formula; symmetry; system; experimental value; method; computed E_g [eV]
orthorhombic tridymite (silica); C222_1, #20; -; SiO2 (phase not stated): band gap 9.0 eV (300 K); HSE06; 7.41
Ba2MgF6; I4/mmm; -; -; GW (G0W0@r2SCAN); 11.03
sapphire (alumina); -; -; band gap 9.0 eV (sapphire, 300 K); HSE06; 8.14
KNa2YCl6; R3, #146; -1.5% biaxial strain in the (0001) plane; -; HSE06; 6.87
zinc phosphorus triselenide; C2/m, #12; -; -; HSE06; 2.17
CaCd11Zn11BeO24; P1, #1; -; -; B3LYP; 2.11
δ-europium disilicate; Pnma, #62; -; -; r2SCAN; 0.34
MgTi3O6; R-3, #148; -; -; HSE06; 1.68
KCu3S2; C2/m, #12; -; band gap 1.46 eV (powder, UV-vis absorption); r2SCAN0; 2.46
Sr2Au2Bi; Cmmm, #65; -; -; HSE06; 0.00
Ag7In3; C2/m; -; -; PBEsol; 0.00
Ca2RhPdN; P4/mmm, #123; -; -; HSE06; 0.00